DFT-r2SCAN gives Co13Pt3 (Imm2) an average volume per atom of 12 Å³/atom.
r2SCAN+rVV10 predicts that HfNb₃S₂ (No. 99) has an average volume per atom of 18 Å³/atom.
rigid-ion Morse (force field) predicts that rock-salt BaO (Fm-3m) (-0.5% biaxial strain in the (110) plane) has an average volume per atom of 21 Å³/atom.
rVV10 predicts that Mn3Al2Sn (Cmmm) has an average volume per atom of 15 Å³/atom.
PET-OMat-S (machine-learned potential) gives ZnZr₃Ti₂ (No. 123) an average volume per atom of 20 Å³/atom.
r2SCAN+rVV10 gives Hf₂AsTe₂ (No. 166) an average volume per atom of 26 Å³/atom.
DFT-r2SCAN predicts that SrHfPt (No. 129) has an average volume per atom of 27 Å³/atom.
DFT-r2SCAN gives K2TlIn3O6 (C2/m) an average volume per atom of 15 Å³/atom.
PET-OMat-S+D3(BJ) (machine-learned potential) predicts that ZrVI₆ (No. 162) (at 2 GPa) (remark: not the ground state) has an average volume per atom of 32 Å³/atom.
rev-vdW-DF2 gives CdZn₂SSe₂ (No. 8) (+3% uniaxial strain along [100]) an average volume per atom of 24 Å³/atom.
Measurements on B2S3 (P21/c) find a volume of 20.04 Å³/atom (diffraction). r2SCAN+rVV10 predicts that monoclinic B2S3 (P21/c) has an average volume per atom of 20 Å³/atom.
r2SCAN+rVV10 predicts that La₇C₂Bi₃ (No. 65) has an average volume per atom of 29 Å³/atom.
DFT-r2SCAN gives CaZr2F11 (Ibam) an average volume per atom of 15 Å³/atom.
r2SCAN+rVV10 predicts that Ge₃Se₄ (No. 2) has an average volume per atom of 28 Å³/atom.
DFT-r2SCAN gives LiCeSbO (No. 129) an average volume per atom of 20 Å³/atom.
rev-vdW-DF2 gives Au₂GeSe₃ (No. 36) an average volume per atom of 26 Å³/atom.
DFT-r2SCAN gives PbC₄O₄ (lead squarate) (No. 141) an average volume per atom of 16 Å³/atom.
rVV10 gives Ge2H4O2SSe (Pc) (at 1 GPa) an average volume per atom of 14 Å³/atom.
HSEsol predicts that ZrCoGe₂ (No. 129) has an average volume per atom of 15 Å³/atom.
DFT-r2SCAN predicts that Cu₄PtO₅ (No. 10) has an average volume per atom of 11 Å³/atom.
r2SCAN+U predicts that Mn₂PaNbO₈ (No. 1) has an average volume per atom of 11 Å³/atom.
r2SCAN+rVV10 gives PtPo (No. 166) an average volume per atom of 25 Å³/atom.
DFT-PBEsol predicts that Cd3MgS3Se (Amm2) has an average volume per atom of 25 Å³/atom.
r2SCAN+rVV10 gives Ba₂InTaS₆ (No. 14) an average volume per atom of 24 Å³/atom.